Calculated properties

r2SCAN run on triclinic Y6Cu11O24 (space group No. 2) finished: shear modulus = 63.5 GPa, modulus of elasticity in tension = 168 GPa, Poisson's ratio ν = 0.32, ρ_calc = 5.92 g/cm^3, incompressibility K = 151 GPa, universal elastic anisotropy (AU) = 1.0
r2SCAN run on Ca2Ti6O11N2 (space group Cm) finished: shear modulus = 57.6 GPa, modulus of elasticity in tension = 151 GPa, Poisson's ratio ν = 0.31, ρ_calc = 3.71 g/cm^3, incompressibility K = 125 GPa, universal elastic anisotropy (AU) = 1.0
r2SCAN run on orthorhombic Zr3Ni4Ge2Si2 (space group No. 71) finished: shear modulus = 110 GPa, modulus of elasticity in tension = 272 GPa, Poisson's ratio ν = 0.24, ρ_calc = 7.38 g/cm^3, incompressibility K = 173 GPa, universal elastic anisotropy (AU) = 0.08
r2SCAN run on rhombohedral CdGa4As4S (space group No. 160) finished: shear modulus = 39.7 GPa, modulus of elasticity in tension = 100 GPa, Poisson's ratio ν = 0.26, ρ_calc = 5.17 g/cm^3, incompressibility K = 69.6 GPa, universal elastic anisotropy (AU) = 0.55
r2SCAN run on cubic Laves phase UAl2 finished: shear modulus = 25.9 GPa, modulus of elasticity in tension = 70.3 GPa, Poisson's ratio ν = 0.36, ρ_calc = 8.20 g/cm^3, incompressibility K = 81.2 GPa, universal elastic anisotropy (AU) = 5.6 [lab value: density = 8.1 g/cm³ (293 K), bulk modulus = 83 GPa]
r2SCAN run on monoclinic Ho8Rh5C12 (space group No. 12) finished: shear modulus = 65.3 GPa, modulus of elasticity in tension = 167 GPa, Poisson's ratio ν = 0.28, ρ_calc = 9.21 g/cm^3, incompressibility K = 120 GPa, universal elastic anisotropy (AU) = 0.47
r2SCAN run on tetragonal CaMnFeSi2 (space group No. 119) finished: shear modulus = 63.1 GPa, modulus of elasticity in tension = 152 GPa, Poisson's ratio ν = 0.20, ρ_calc = 4.20 g/cm^3, incompressibility K = 84.6 GPa, universal elastic anisotropy (AU) = 0.25
r2SCAN+rVV10 run on monoclinic TiGeTe6 (space group No. 12) finished: shear modulus = 15.6 GPa, modulus of elasticity in tension = 38.8 GPa, Poisson's ratio ν = 0.24, ρ_calc = 6.18 g/cm^3, incompressibility K = 22.5 GPa, universal elastic anisotropy (AU) = 2.0 [lab value: TiGeTe6 (monoclinic): density = 6.39 g/cm³ (single crystal, 113 K, X-ray density)]
r2SCAN+U run on rhombohedral Mg2TaVO6 (space group No. 146) finished: shear modulus = 85.0 GPa, modulus of elasticity in tension = 222 GPa, Poisson's ratio ν = 0.30, ρ_calc = 5.91 g/cm^3, incompressibility K = 189 GPa, universal elastic anisotropy (AU) = 0.23
r2SCAN run on triclinic Gd2Cu(SO4)2(TeO3)2 (space group No. 2) finished: shear modulus = 33.5 GPa, modulus of elasticity in tension = 84.0 GPa, Poisson's ratio ν = 0.25, ρ_calc = 5.34 g/cm^3, incompressibility K = 54.8 GPa, universal elastic anisotropy (AU) = 0.77
r2SCAN+U run on triclinic Zn7Fe22O40 (space group No. 1) finished: shear modulus = 71 GPa, modulus of elasticity in tension = 188 GPa
r2SCAN run on orthorhombic Y2Ni2SiC (space group No. 71) finished: shear modulus = 49.8 GPa, modulus of elasticity in tension = 132 GPa, Poisson's ratio ν = 0.33, ρ_calc = 5.60 g/cm^3, incompressibility K = 125 GPa, universal elastic anisotropy (AU) = 2.0
r2SCAN+rVV10 run on PbSnS3 (space group Pnma) finished: shear modulus = 23.0 GPa, modulus of elasticity in tension = 57.1 GPa, Poisson's ratio ν = 0.24, ρ_calc = 5.96 g/cm^3, incompressibility K = 34.2 GPa, universal elastic anisotropy (AU) = 0.98 [lab value: density = 5.96 g/cm³ (orthorhombic)]
r2SCAN run on cubic LiSr2IO6 (space group No. 225) finished: shear modulus = 61.3 GPa, modulus of elasticity in tension = 152 GPa
r2SCAN run on Ba8PdPtAg2 (space group P2/m) finished: shear modulus = 7.3 GPa, modulus of elasticity in tension = 19.1 GPa, Poisson's ratio ν = 0.30, ρ_calc = 4.66 g/cm^3, incompressibility K = 15.9 GPa
r2SCAN run on rhombohedral Cu15O8 (space group No. 166) finished: shear modulus = 7 GPa, modulus of elasticity in tension = 19 GPa
r2SCAN run on tetragonal spinel Zn2GeO4 finished: shear modulus = 77.8 GPa, modulus of elasticity in tension = 205 GPa, Poisson's ratio ν = 0.32, ρ_calc = 6.11 g/cm^3, incompressibility K = 187 GPa, universal elastic anisotropy (AU) = 0.75 [lab value: Zn2GeO4 (R-3): bulk modulus = 117.8 GPa (powder, 295 K, synchrotron X-ray diffraction in a diamond anvil cell); Zn2GeO4 (hexagonal, R-3): density = 4.82 g/cm³]
r2SCAN run on orthorhombic CuRhSnSe4 (space group No. 74) finished: shear modulus = 37.8 GPa, modulus of elasticity in tension = 97.9 GPa, Poisson's ratio ν = 0.29, ρ_calc = 6.56 g/cm^3, incompressibility K = 79.2 GPa, universal elastic anisotropy (AU) = 0.23
r2SCAN run on AgZn3F8 (space group Cm) finished: shear modulus = 18.2 GPa, modulus of elasticity in tension = 48.0 GPa, Poisson's ratio ν = 0.32, ρ_calc = 4.74 g/cm^3, incompressibility K = 42.6 GPa, universal elastic anisotropy (AU) = 2.7
r2SCAN run on cubic TaRhCu4 (space group No. 216) finished: shear modulus = 89.2 GPa, modulus of elasticity in tension = 235 GPa, Poisson's ratio ν = 0.32, ρ_calc = 11.8 g/cm^3, incompressibility K = 216 GPa, universal elastic anisotropy (AU) = 0.08
r2SCAN run on rhombohedral InGaO2 (space group No. 166) finished: shear modulus = 83.0 GPa, modulus of elasticity in tension = 211 GPa, Poisson's ratio ν = 0.27, ρ_calc = 7.12 g/cm^3, incompressibility K = 155 GPa, universal elastic anisotropy (AU) = 0.97
r2SCAN run on rock-salt ZrC finished: shear modulus = 171.7 GPa, modulus of elasticity in tension = 413 GPa [lab value: shear modulus = 168 GPa (average shear modulus), Young's modulus = 390 GPa (293 K)]
r2SCAN run on trigonal Ba3ZrSn2O9 (space group No. 164) finished: shear modulus = 100 GPa, modulus of elasticity in tension = 249 GPa, Poisson's ratio ν = 0.24, ρ_calc = 6.83 g/cm^3, incompressibility K = 161 GPa, universal elastic anisotropy (AU) = 0.00
r2SCAN run on spinel-type HgAl2Se4 finished: shear modulus = 27.3 GPa, modulus of elasticity in tension = 72.6 GPa, Poisson's ratio ν = 0.33, ρ_calc = 5.87 g/cm^3, incompressibility K = 70.7 GPa, universal elastic anisotropy (AU) = 2.4 [lab value: density = 6.06 g/cm³ (spinel, metastable high-pressure phase, X-ray density); HgAl2Se4 (defect chalcopyrite, I-4): bulk modulus = 66 GPa (second-order Birch-Murnaghan fit, high-pressure X-ray diffraction)]
r2SCAN run on orthorhombic Ba2SmCu3O7 finished: shear modulus = 64.9 GPa, modulus of elasticity in tension = 166 GPa, Poisson's ratio ν = 0.28, ρ_calc = 6.91 g/cm^3, incompressibility K = 122 GPa, universal elastic anisotropy (AU) = 0.37
r2SCAN run on YNi4Si (space group Cmmm) finished: shear modulus = 78.7 GPa, modulus of elasticity in tension = 204 GPa, Poisson's ratio ν = 0.30, ρ_calc = 7.32 g/cm^3, incompressibility K = 168 GPa, universal elastic anisotropy (AU) = 0.15
r2SCAN run on cubic ScCoPtAl (space group No. 216) finished: shear modulus = 75.4 GPa, modulus of elasticity in tension = 194 GPa, Poisson's ratio ν = 0.29, ρ_calc = 9.09 g/cm^3, incompressibility K = 151 GPa, universal elastic anisotropy (AU) = 0.25
r2SCAN run on cubic BaF2 finished: shear modulus = 26 GPa, modulus of elasticity in tension = 67 GPa [lab value: shear modulus = 25.1 GPa (fluorite), Young's modulus = 65 GPa (cubic, polycrystal, 293 K)]
r2SCAN run on tetragonal Mg4InSn (space group No. 123) finished: shear modulus = 25.7 GPa, modulus of elasticity in tension = 64.1 GPa, Poisson's ratio ν = 0.25, ρ_calc = 3.53 g/cm^3, incompressibility K = 42.4 GPa, universal elastic anisotropy (AU) = 0.24
r2SCAN run on wurtzite ZnS finished: shear modulus = 35.3 GPa, modulus of elasticity in tension = 92.0 GPa, Poisson's ratio ν = 0.30, ρ_calc = 4.13 g/cm^3, incompressibility K = 78.1 GPa, universal elastic anisotropy (AU) = 0.22 [lab value: shear modulus = 33.3 GPa (single crystal), Young's modulus = 87.3 GPa (single crystal), Poisson's ratio = 0.31 (single crystal), density = 4.09 g/cm³ (wurtzite 2H, X-ray density), bulk modulus = 76 GPa (single crystal)]
r2SCAN run on cubic SrTl (space group No. 221) finished: shear modulus = 19.1 GPa, modulus of elasticity in tension = 47.3 GPa, Poisson's ratio ν = 0.24, ρ_calc = 7.22 g/cm^3, incompressibility K = 30.2 GPa, universal elastic anisotropy (AU) = 0.88
r2SCAN+rVV10 run on monoclinic Cu2CdSnTeSe3 (space group No. 8) finished: shear modulus = 21 GPa, modulus of elasticity in tension = 56 GPa